According to r2SCAN meta-GGA, Ba2PtHg [Fm-3m] has a net spin moment of 0.00 μB per atom.
According to r2SCAN meta-GGA, aluminum metaborate (AlB3O6) [No. 5] has a D_calc of 2.43 g/cm3, a formation energy with respect to competing phases of 59 meV atom⁻¹ and an E_coh of 6.62 eV atom⁻¹.
At the SevenNet-0+D3(BJ) (machine-learned potential) level, calcite-type cadmium carbonate shows a cell volume per atom of 11.7 A^3/atom. Measurements on it find a volume of 11.39 Å³/atom (diffraction).
According to r2SCAN+rVV10, KNa3InBr5 [I4mm] has a net spin moment of 0.00 μB per atom.